Tm's first ionization potential is 597 kJ/mol. The first ionization potential of the Yb atom is 603 kJ/mol. The first ionization potential of the Lu atom is 524 kJ/mol. The first ionization potential of the Hf atom is 659 kJ/mol.